With r2SCAN+rVV10, we obtain for MgSb2Te4 (No. 166) a mean Bader charge on magnesium atoms of 1.62 e, a mean Bader charge on antimony atoms of 0.65 e and a mean Bader charge on tellurium atoms of -0.73 e.

With r2SCAN+rVV10, we obtain for Sc4Te5Se (No. 12) a G of 25.6 GPa, an E-modulus of 63.9 GPa, a Poisson ratio of 0.25, a crystallographic density Dx of 5.23 g/cm3, a bulk modulus (K) of 41.8 GPa and a universal anisotropy index A^U of 0.26.

Calculations on Mg8Cu2In (C2/m) with r²SCAN yield an E_form of 0.0 eV/atom.

With MACE-MPA-0 (machine-learned potential), we obtain for Hf2CrMn3 (No. 166) a bulk modulus K of 182 GPa.

With rVV10, we obtain for the Va_La^{0} defect in LaHCl2 (No. 194) (32-atom supercell, elemental reference states) an E_form of 8.4 eV.

With AMSET without the carriers' screening of phonons (r2SCAN's bands fitted to HSE06's, with spin-orbit coupling), we obtain for SnWO4 (Pnna) (temperature: 900, bands: hse06, carriers: electrons, doping: 19) an n-type carrier mobility at 900 K computed with AMSET of 1 cm² V⁻¹ s⁻¹, a second-best-axis μn at 900 K computed with AMSET of 1 cm² V⁻¹ s⁻¹, a ratio of POP to total scattering rate for electrons in the pristine crystal at T = 900 K of 88 %, an intrinsic electron–polar-phonon scattering rate at 900 K of 796.6 per ps, an electron mobility at n = 10¹⁹ cm⁻³ and 900 K (AMSET) of 1 cm² V⁻¹ s⁻¹ and an AMSET n-type conductivity at 900 K for n = 10¹⁹ cm⁻³ of 2 S/cm.

With r2SCAN+U, we obtain for Mn3V2O8 (No. 82) a volume of 12 A^3/atom. As measured, Mn3V2O8 (Cmce) has a volume of 11.96 Å³/atom (153 K, diffraction).

With PBE+U, we obtain for olivine Co2SiO4 an E_form of -2.0 eV/atom. Experiment gives Co2SiO4 (Pnma) a formation enthalpy of -353 kcal/mol (single crystal, 298 K).

With HISS, we obtain for the Cr3B2 (101) surface (No. 127) (film thickness 7.6 Å) a work function Φ of 4.2 eV.

With r²SCAN, we obtain for CaInGa2 (P4/mmm) a per-atom electron population of the occupied Ga(4p) states of 2.2 and an EF-referenced center of mass of the occupied Ga 4p partial DOS of -2.62 eV.

With HSE06, we obtain for the La_i defect in La4Zr3O12 (No. 1) a transition level ε(2+/3+) measured from the VBM of 4.18 eV, a transition level ε(2+/3+) measured down from the CBM of 1.29 eV, a transition level ε(1+/2+) measured from the VBM of 4.55 eV and a transition level ε(1+/2+) measured down from the CBM of 0.93 eV.

Calculations on Y2Ir2In (No. 15) with r²SCAN yield an ε1 at 633 nm of 5.5 and an ε″(633 nm) of 18.

With r²SCAN, we obtain for Ca6Mg2Ir (Fm-3m) a plasma frequency ωp of 3.38 eV, an RMS Fermi velocity of 5.28 ×10⁵ m/s and a ρ0λ product of 23.9 ×10⁻¹⁶ Ω m².

With r²SCAN, we obtain for MgHfPd2Cu2Al2 (No. 115) a per-atom electron population of the occupied Hf(5d) states of 3.1, an EF-referenced center of mass of the occupied Hf 5d partial DOS of -2.99 eV, a per-atom electron population of the occupied Pd(4d) states of 9.3, an EF-referenced center of mass of the occupied Pd 4d partial DOS of -3.96 eV, a per-atom electron population of the occupied Cu(3d) states of 9.7 and an EF-referenced center of mass of the occupied Cu 3d partial DOS of -3.48 eV.

Calculations on Mn2HfTiO6 (R3) with r2SCAN+SOC yield a magnetocrystalline anisotropy constant of -0.18 MJ/m³ and an anisotropy energy E_ani of -0.065 meV per magnetic atom.

Calculations on La2Rh (No. 62) with r²SCAN yield a per-atom electron population of the occupied La(5d) states of 2.2, an EF-referenced center of mass of the occupied La 5d partial DOS of -1.79 eV, a per-atom electron population of the occupied La(4f) states of 0.2, an EF-referenced center of mass of the occupied La 4f partial DOS of -2.04 eV, a per-atom electron population of the occupied Rh(4d) states of 8.2 and an EF-referenced center of mass of the occupied Rh 4d partial DOS of -2.70 eV.